Simulation summary

According to optB86b-vdW, rhombohedral Bi2Se3 in R-3m has a volume per atom of 29.0 Å³ per atom. When it is measured, the volume is 28.38 Å³/atom (diffraction). According to r2SCAN+SOC, BaPd2S4 in P21/m (remark: The undoped crystal's own electrons and holes change the coefficient by 10 μV/K or more up to 10¹⁸ per cm³ at 900 K, and the second set's often at heavier doping and lower temperature too. Those values hang on the gap, and on giving electrons and holes the same relaxation time. r2SCAN usually makes a gap too narrow. HSE06 gives these bands a gap of 1.78 eV) has an undoped thermopower S at 600 K with relaxation time inversely proportional to the DOS of -860 μV K⁻¹ and an undoped thermopower S at 900 K with relaxation time inversely proportional to the DOS of -586 μV K⁻¹. At the DFT-r2SCAN level, Bi2Co2NbSc(001) surface in Pmn21 (outermost layer a half layer of Co, subsurface Co and NbBi and, on the other side, outermost layer a half layer of Co, subsurface ScBi) shows a mean specific surface energy of 1.66 J/m2 and a mean tensile surface stress averaged over in-plane directions of 0.5 N/m. According to r2SCAN+rVV10, AgCsS3Te in P21/c has a square root of the a-axis mean-square displacement of Cs at 298 K of 0.154 Å, a root mean square displacement (RMSD) of Cs along the crystallographic b axis at 298 K of 0.177 Å, an rms thermal displacement of Cs atoms parallel to c at 298 K of 0.156 Å, a square root of the a-axis mean-square displacement of Ag at 298 K of 0.172 Å, a root mean square displacement (RMSD) of Ag along the crystallographic b axis at 298 K of 0.148 Å and an rms thermal displacement of Ag atoms parallel to c at 298 K of 0.174 Å. At the DFT-HSE06 level, powellite (calcium molybdenum oxide) (-1.5% uniaxial strain along [110]) (remark: without LO-TO splitting) shows a highest phonon wavenumber at q = 0 (without LO–TO splitting) of 929 cm⁻¹. In the lab, unstrained CaMoO4 (I41/a) shows a highest zone-centre phonon of 877 cm⁻¹ (Raman spectroscopy). At the DFT-r2SCAN level, AgGa2Zn6 in Immm shows a 4d orbital population per Ag atom (occupied states) of 9.8, an occupied Ag 4d band center relative to the Fermi level of -5.67 eV, a 3d orbital population per Zn atom (occupied states) of 10, an occupied Zn 3d band center relative to the Fermi level of -7.80 eV, a 4s orbital population per Ga atom (occupied states) of 1.6 and an occupied Ga 4s band center relative to the Fermi level of -6.82 eV. At the DFT-r2SCAN level, Sr2N2S in C2/c shows a volume per atom of 20.6 Å³ per atom. At the DFT-r2SCAN level, Cs2H2SSe in P-1 (P-1 order with 100% unlike pairs) shows a heat of formation of -0.89 eV atom⁻¹. According to r2SCAN+rVV10, Hf3P2S3 in P3m1 has a heat of formation of -1.53 eV atom⁻¹. At the r2SCAN+rVV10 level, MgPbSe2 in R3m (remark: without LO-TO splitting) shows a highest phonon wavenumber at q = 0 (without LO–TO splitting) of 279 cm⁻¹. At the r2SCAN+rVV10 level, Ag2SnSe2 in C2/c shows a L* value of 78, a color coordinate a* of -1, a b* value of 6 and a CIELAB chroma of 6. At the r2SCAN+rVV10 level, AsBiCa2Ga in P21/m shows a theoretical density of 5.09 g/cm³. At the r2SCAN+U+rVV10 level, BaBr5KMn in C2/c shows a NN Mn–Br separation of 2.51 Å, a NN Ba–Br separation of 3.09 Å and a NN K–Br separation of 3.19 Å. At the DFT-r2SCAN level, GeSn in P63mc shows a 4p orbital population per Ge atom (occupied states) of 2.9 and an occupied Ge 4p band center relative to the Fermi level of -3.33 eV. According to DFT-HSE06, AsCuY in P-6m2 (remark: doubtful: it includes the strain energy of another functional's geometry) has a heat of formation of -1.05 eV atom⁻¹. According to r2SCAN+rVV10, amorphous Bi-Si-O (cation ratio Bi:Si = 68:32) (remark: a learned potential made the glass) has a density (d) of 6.955 g/cm³, a tensile modulus of 50.408 GPa, an average number of nearest neighbors per cation of 4.836, a mean bond length of 2.121 Å and a ΔEf of -1.925 eV atom⁻¹. According to r2SCAN+rVV10, Cl4Cs6O in R-3c has a Pugh ratio (K/G) of 1.81, a longitudinal wave speed cL of 2.65 km s⁻¹, a shear-wave speed cs of 1.50 km s⁻¹, an average acoustic velocity of 1.66 km s⁻¹, a Debye temperature (ΘD) of 148 K and a minimum phonon thermal conductivity of 0.28 W/(m·K). According to DFT-HSE06, iron(III) tellurate in P42/mnm has a calculated Eg of 3.31 eV. At the DFT-HSE06 level, In2Ge2O7 in Fd-3m shows a calculated Eg of 3.15 eV. Experimentally, In2Ge2O7 (C2/m) has a band gap of 4.43 eV. At the r2SCAN+U level, CuGe2MgO6 in C2/c shows a Cu-site Vzz of 25.0 ×10²¹ V/m², a quadrupole asymmetry parameter for copper of 0.15, a size of the Cu NMR quadrupolar coupling CQ of 133 MHz, a highest-frequency Cu NQR line of 66.9 MHz, a Mg-site Vzz of -2.77 ×10²¹ V/m² and a quadrupole asymmetry parameter for magnesium of 0.10. At the DFT-r2SCAN level, B19 AuTi martensite shows a log-log slope of magnetic moment versus volume of 0.98 and an inverse volume compressibility of 145 GPa. According to DFT-r2SCAN, In4La15Sn in P4/mmm has a magnetic moment of 0.06 μB per atom. According to DFT-HSE06, the (11-20) surface of InGa4Bi in P6/mmm (7.1 Å film) (remark: doubtful) has a mean density of states in a window of roughly ±0.2 eV centred on EF of 0.350 states/eV per atom. At the DFT-r2SCAN level, Sc4Zn3Si in R-3m shows a magnetic moment of 0.00 μB per atom. At the DFT-r2SCAN level, CoFeIr2Nb2Zn2 in P-4m2 shows a PDOS(EF) of niobium 4d orbitals per eV per atom of Nb of 0.40, a PDOS(EF) of iron 3d orbitals per eV per atom of Fe of 1.46, a PDOS(EF) of cobalt 3d orbitals per eV per atom of Co of 0.45, a PDOS(EF) of iridium 5d orbitals per eV per atom of Ir of 0.33 and a PDOS(EF) of zinc 3d orbitals per eV per atom of Zn of 0.014. At the G₀W₀@r2SCAN level, villiaumite (sodium fluoride) (on the r2SCAN structure) shows a calculated minimum vertical gap between the valence and conduction bands of 11.80 eV. Measurements on it find a band gap of 11.5 eV. According to DFT-r2SCAN, Cr3GeN in P-421m has a density of states at the Fermi level of 0.47 per eV per atom. At the DFT-HSE06 level, the Cl_O-Si_Al complex in corundum (aluminum(III) oxide) (remark: Cl_O–Si_Al(-2) has rearranged away from the named sites; the host may rearrange around Cl_O–Si_Al(-2); the host may rearrange around Cl_O(-1)) shows a binding energy of the complex (Cl_O^- + Si_Al^- → (Cl_O–Si_Al)^2-, energy cost of separating the pair) of 2.28 eV. At the DFT-r2SCAN level, Al3Fe3V2 in Immm shows an average net Bader charge per V atom of 0.44 e, an average net Bader charge per Fe atom of -1.51 e and an average net Bader charge per Al atom of 1.22 e. At the r2SCAN+rVV10 level, Zr2Nb2C3 in C2/m shows a theoretical density of 7.00 g/cm³, an energy relative to competing phases of -6 meV per atom, a cohesive energy per atom of 7.80 eV atom⁻¹ and a density of states at the Fermi energy of 0.30 per eV per atom. According to r2SCAN with HSE06 band edges, the V_O defect in As2BaO8Sr2 in R-3m (site 18h at 0.16 0.84 0.56) (remark: further charges may be stable; The perfect crystal gains by a distortion that a defect or a carrier set off in another calculation, so it is probably unstable at 0 K, and these numbers are for the undistorted form) has an ε(2+/0) − Ev of 2.42 eV and an Ec − ε(2+/0) of 3.68 eV. According to DFT-HSE06, AsBi3O7 in C2221 has a calculated minimum vertical gap between the valence and conduction bands of 3.23 eV, a calculated Eg^SOC of 2.60 eV and a calculated lowest direct bandgap including spin-orbit interaction of 2.77 eV.